Computed values

crystal	space group	system	experiment	method	remark	top zone-centre optical mode [cm-1]
CdBeS2	Pmc2_1	-	-	r²SCAN	without LO-TO splitting	570
Sc3InS6	R3	-	-	r²SCAN	without LO-TO splitting	347
Mn5SnO12	C2/m	-	-	r2SCAN+U+rVV10	without LO-TO splitting	637
Pt3Pd	I4/mmm	-	-	MACE-MPA-0 (machine-learned potential)	without LO-TO splitting	190
Rb2PdF5	P4/mmm	P = 2.5 GPa	-	r²SCAN	without LO-TO splitting	549
4H-germanium	-	uniaxial [11-20] strain of -0.8%	unstrained Ge (Fd-3m): highest zone-centre phonon 301 cm⁻¹ (Raman spectroscopy)	r²SCAN	without LO-TO splitting	299
InGa3AsBi3	Amm2	-	-	GGA-PBEsol	without LO-TO splitting	213
V2Os3	I4/mmm	-	-	r²SCAN	without LO-TO splitting	312
Ru5Pt	P-6m2	-	-	MACE-MPA-0 (machine-learned potential)	without LO-TO splitting	221
AgAlSiO4	I-4	-	-	GGA-PBEsol	without LO-TO splitting	944
CsPt2Se3	R-3m	-	-	r2SCAN+rVV10	without LO-TO splitting	228
In2CrO6	I-42m	-	-	MACE-MPA-0 (machine-learned potential)	without LO-TO splitting	926
In3Ga3P4Sb2	P3m1	[11-20]–[1-100] shear strain: +3%	-	r²SCAN	without LO-TO splitting	361
La2Rh	Fm-3m	-	-	DFT-LDA	without LO-TO splitting	109
NaRhSe2	R3m	-	-	PET-MAD-S 1.6+D3(BJ) (machine-learned potential)	without LO-TO splitting	256
FrLi3S2	P-3m1	(10-10) biaxial strain, ε = -2%	-	GGA-PBEsol	without LO-TO splitting	665